MgPd5In3Si (R3m) by DFT (PBEsol) -> volume 16 Å³ per atom
tetragonal LaC2, -1.2% biaxial strain in the (001) plane by DFT (PBEsol) -> density of states within about 0.2 eV of the Fermi level 0.330 states/eV per atom, mean Fermi velocity 7.465 10⁵ m/s, Drude plasma energy (mean over directions) 5.867 eV, Drude plasma energy (in the basal plane) 5.510 eV, Drude plasma energy (along c) 6.524 eV, resistivity times mean free path, ρλ (mean over directions) 12.00 10⁻¹⁶ Ω m²
Na2HgO2 (I4/mmm) by r2SCAN+rVV10 -> density 6.19 g/cm³, cohesive energy 2.97 eV/atom
GdGaMoO6 (P21) by DFT (r2SCAN) -> density 6.37 g/cm³, cohesive energy 5.86 eV/atom
PbLaAlS4 (P2_1) by DFT (r2SCAN) -> density 4.69 g/cm³, energy above competing phases 40 meV/atom, cohesive energy 4.70 eV/atom
Li2Mn3F12 (R-3), element: Li by r2SCAN+U -> mean binding energy of the Li 5.93 eV per atom, mean voltage for removing all the Li 5.93 V, swelling with the Li, against the emptied crystal -1.4 %, energy above rivals with all the Li removed 20 meV per atom, mean voltage of taking out all its Li 5.93 V
Sr3Mg4Hg2Ge6 (I4/mmm) by DFT (r2SCAN) -> density 5.58 g/cm³, energy above competing phases 50 meV/atom, cohesive energy 2.87 eV/atom, states at Fermi level 0.23 per eV per atom
BaSeS (Cc) by DFT (r2SCAN) -> density 4.32 g/cm³, energy above competing phases 18 meV/atom, cohesive energy 4.14 eV/atom
wurtzite AlN (P63mc), -1% biaxial strain in the (0001) plane by r2SCAN+rVV10 -> volume 10 Å³ per atom [measured: unstrained AlN (P63mc): volume = 10.43 Å³/atom (diffraction)]
Rb2CrSe2 (Ibam) by r2SCAN+rVV10 -> volume 32 Å³ per atom
RhC4N3 (Fmmm) by r2SCAN+rVV10 -> energy of formation 0.6 eV per atom
Rb6K3Rh2O9 (P1) by DFT (r2SCAN) (remark: the magnetic order is undecided) -> net moment 0.0 μB per atom
CaAu (Pnma) by DFT (r2SCAN) -> energy of formation -0.9 eV per atom
Sr2SCl2 (P-3m1) by r2SCAN+rVV10 -> volume 28 Å³ per atom
Lu2FeGa8 (P4/mmm) by DFT (r2SCAN) -> spin polarisation of a current along its best direction 0.0 %, largest altermagnetic splitting 0.00 eV, mean altermagnetic splitting 0.000 eV
Sn2BF7 (P2_1/m) by the learned potential PET-MAD, at its own relaxed structure and not DFT's -> volume in a learned potential, at its own relaxed structure 15.09 Å³ per atom, formation energy in a learned potential, at its own relaxed structures -2.709 eV per atom, energy above rivals in a learned potential, at its own relaxed structures -10 meV per atom [measured: Sn2BF7 (P21/c): volume = 16.80 Å³/atom (diffraction)]
Ta2NbCN2 (P3m1) by PET-OMat-S (machine-learned potential) (remark: without LO-TO splitting) -> top optical phonon 664 cm⁻¹
BaAu2GeSe4 (I222) by DFT (PBE) -> mean electron mass 0.52 electron masses
Sr2Ta2O7 (Cmc21) by DFT (r2SCAN) -> electronic permittivity 4.12, lowest optical vibration at Γ 21 cm⁻¹, highest vibration at Γ, with the longitudinal shift 879 cm⁻¹, mean frequency of the polar vibrations 29 cm⁻¹
Ba2CoMnO6 (P2/c) by r2SCAN+U -> energy of formation -2.2 eV per atom
Ga2Se5 (I4/m) by DFT (PBE) -> density 4.78 g/cm³, energy above competing phases 32 meV/atom, cohesive energy 3.01 eV/atom
SnGeI4 (P2/m) by derived from a calculation of effective masses (r2SCAN on HSE06+D3's structure, without spin-orbit coupling) -> mean hole mass within the layers in r2SCAN 0.86 mₑ
La5ScAl2 (Amm2) by DFT (PBEsol) -> calculated band gap 0.0 eV
NiAs-type CuSn (P6_3/mmc) by r2SCAN, from the optical spectrum -> plasma energy of the free electrons 8.26 eV
Rb2MnH5 (P4/mmm) by DFT (r2SCAN) -> calculated least direct gap 0.64 eV
HoPd7Ge2 (I4/mmm) by a learned potential, quasi-harmonic to first order, on a structure that the potential relaxed and DFT didn't -> mean linear thermal expansion at 300 K by a learned potential 10.5 10⁻⁶/K, mean linear thermal expansion from 300 to 1000 K by a learned potential 10.9 10⁻⁶/K, mean Grüneisen parameter at 300 K by a learned potential 2.00, thermal pressure coefficient at 300 K by a learned potential 4.84 MPa/K, thermal expansion along a at 300 K by a learned potential 10.1 10⁻⁶/K, thermal expansion along b at 300 K by a learned potential 10.1 10⁻⁶/K
InGaO2 (R-3m) by DFT (PBEsol) -> bulk modulus 145 GPa
BiPo (P-3m1) by DFT (r2SCAN) -> net moment 0.0 μB per atom
MnPdF4 (I-4m2) by r2SCAN+U -> density 4.41 g/cm³, energy above competing phases 83 meV/atom
Rb3(CO3)F (R-3c) by DFT (r2SCAN) -> net moment 0.0 μB per atom
MgCd2S3 (P6_3mc), mercury incorporated on the cadmium sublattice (site 2 of 2), 1 in 12 by DFT (PBEsol) (remark: doubtful: it includes the strain energy of another functional's geometry) -> substitution energy 0.8 eV
cooperite (PtS), at 10 GPa by HSE06@PBE -> calculated band gap 1.4 eV [measured: PtS (P42/mmc) at ambient pressure: optical gap = 0.8 eV (298 K)]